Computed values

SevenNet-0 (machine-learned potential) predicts that MgZnSn2Sb4 in I-4 (1 + 1 superlattice) has an atomic volume of 34.3 Å3/atom.
r²SCAN+rVV10 gives C₁₈H₁₄N₂ in P2₁ an atomic volume of 8.8 Å3/atom.
SevenNet-0 (machine-learned potential) gives BaIrGa₂ in Cmcm (remark: doubtful: it relaxed to a cell whose proportions differ from the given one's by over 8%) an atomic volume of 23.3 Å3/atom.
r²SCAN predicts that Ca₃BiRu₄O₁₄ in R3̄m has an atomic volume of 12.0 Å3/atom.
r²SCAN gives FePd₅P in P4/mmm an atomic volume of 14.7 Å3/atom.
r²SCAN gives Hf2Rh3 in C2/m an atomic volume of 16.3 Å3/atom.
Experimentally, Cr3Ga (Pm-3n) has a volume of 12.58 Å³/atom (diffraction). PBE predicts that A15 Cr3Ga in Pm-3n has an atomic volume of 12.1 Å3/atom.
PBEsol predicts that Cs₂LuAgF₆ in Fm3̄m has an atomic volume of 18.9 Å3/atom.
r²SCAN gives Cu₂CoTe₃ in C2/m an atomic volume of 22.0 Å3/atom.
r²SCAN+D4 predicts that Sb₃AsTe₆ in Cm has an atomic volume of 32.0 Å3/atom.
r²SCAN+rVV10 predicts that FrPbAt₃ in R3̄c has an atomic volume of 51.8 Å3/atom.
r²SCAN predicts that Zr₅Pd in P4/mmm has an atomic volume of 21.7 Å3/atom.
In the lab, unstrained TiCu (P4/nmm) shows a volume of 14.22 Å³/atom (diffraction). HSE06 gives gamma-TiCu (ε_biax = +2.4% in the (100) plane) an atomic volume of 14.6 Å3/atom.
LDA predicts that K₄SiGeAs₄ in I222 has an atomic volume of 28.2 Å3/atom.
r²SCAN predicts that ZnAu2O2 in P41212 has an atomic volume of 14.5 Å3/atom.
In the lab, unstrained Rb2SnCl6 (Fm-3m) shows a volume of 28.94 Å³/atom (diffraction). PBEsol predicts that vacancy-ordered double perovskite Rb2SnCl6 in Fm-3m (-2% uniaxial strain along [001]) has an atomic volume of 28.5 Å3/atom.
r²SCAN+D3(BJ)-ATM gives Mg₃RhAg₂ in P3̄m1 an atomic volume of 16.5 Å3/atom.
BEEF-vdW gives CaTl₂SnSe₄ in I4̄2m an atomic volume of 31.3 Å3/atom.
r²SCAN gives BaMg₆Al₃ in P2₁/c an atomic volume of 24.1 Å3/atom.
r²SCAN predicts that ordered CdS₀.₂Te₀.₈ in R3m has an atomic volume of 33.2 Å3/atom.
r²SCAN+rVV10 gives Sc₄Zr₉S₂₄ in P3̄m1 an atomic volume of 22.6 Å3/atom.
r²SCAN+U predicts that PbCuV₂O₈ in C2/m has an atomic volume of 13.0 Å3/atom.
r²SCAN predicts that Ca2PdZn in P4/mmm has an atomic volume of 22.8 Å3/atom.
PET-OMat-S (machine-learned potential) predicts that MoCo in P4/mmm (+2% biaxial strain in the (001) plane) has an atomic volume of 13.2 Å3/atom.
Measurements on Cs2CO3 (P21/c) find a volume of 21.21 Å³/atom (diffraction). r²SCAN gives Cs₂CO₃ in P2₁/c an atomic volume of 21.2 Å3/atom.
r²SCAN predicts that Na₃AlCr₂S₆ in C2/m has an atomic volume of 17.9 Å3/atom.
r²SCAN+rVV10 gives C₃₄H₃₀O₈ in P1̄ an atomic volume of 9.4 Å3/atom.
r²SCAN predicts that CaSb in P63/mmc (+1.5% biaxial strain in the (0001) plane) (remark: doubtful: the k-mesh, or the interpolation on it, may be too coarse) has an atomic volume of 33.4 Å3/atom.
r²SCAN+rVV10 predicts that Ca2GaBiAs in P21/m has an atomic volume of 28.3 Å3/atom.
r²SCAN gives Ce4Pa3UN8 in R-3m an atomic volume of 15.7 Å3/atom.
r²SCAN+U gives Mn3GeO6 in R3 an atomic volume of 10.4 Å3/atom.
Experimentally, SiO2 (P3121) has a volume of 12.56 Å³/atom (diffraction). LDA gives SiO₂ in C2 an atomic volume of 13.4 Å3/atom.